DFT results

first-order quasi-harmonic phonons in HSE06 (with r2SCAN's k-mesh correction) predicts that B4 Mg1 (space group #62) has a mean linear thermal expansivity αV/3 at 300 K from HSE06 of 5.7 ppm/K, a HSE06-calculated mean Grüneisen constant at 300 K of 1.08, a HSE06 thermal pressure coefficient at 300 K of 2.74 MPa/K, a Reuss bound on the bulk modulus at 300 K calculated with the HSE06 hybrid functional of 157.5 GPa, a constant-pressure heat capacity Cp at 300 K (HSE06) of 68.5 J/(mol K) and a HSE06 volume at 300 K including vibrational effects of 8.96 Å³/atom. In experiments on it, the heat capacity is 70.35 J/(mol K) (299.53 K, corrected for impurities) and the volume is 9.04 Å³/atom (diffraction).